Computed values

| formula | symmetry | case | functional | result | expt. |
|---|---|---|---|---|---|
| Y3ScO6 | Ia-3 | at 600 K | r²SCAN | frequency at 50% cumulative lattice thermal conductivity 64 cm-1; frequency at 90% cumulative lattice thermal conductivity 147 cm-1 | - |
| IrTe2 | P-3m1 | - | PBEsol+SOC | intrinsic resistivity at 300 K 38 μΩ·cm | IrTe2 (C2/m): resistivity 120 μΩ cm (polycrystal, 300 K, PPMS resistivity) |
| HfZrO4 | Pc | Mg on Hf's site next to Sr on Hf's site, an ordered alloy | HSE06 | metastable ε(-/0) − Ev 1.28 eV; metastable Ec − ε(-/0) 4.30 eV; metastable ε(4-/3-) − Ev 1.76 eV; metastable Ec − ε(4-/3-) 3.82 eV | - |
| HgSn8 | Pmm2 | temperature: 300 | Boltzmann equation in r2SCAN+rVV10 | r2SCAN BTE lattice thermal conductivity at room temperature, averaged over x, y and z 1.54 W m⁻¹ K⁻¹; lowest directional κL at room temperature (r2SCAN, phonon BTE) 0.74 W m⁻¹ K⁻¹; κL,max/κL,min at room temperature (r2SCAN, BTE) 3.20; mean phonon Γ/ω (r2SCAN+vdW, 300 K) 3.5 %; fraction of the phonon thermal conductivity carried by interband tunneling at room temperature (r2SCAN BTE) 8.58 % | - |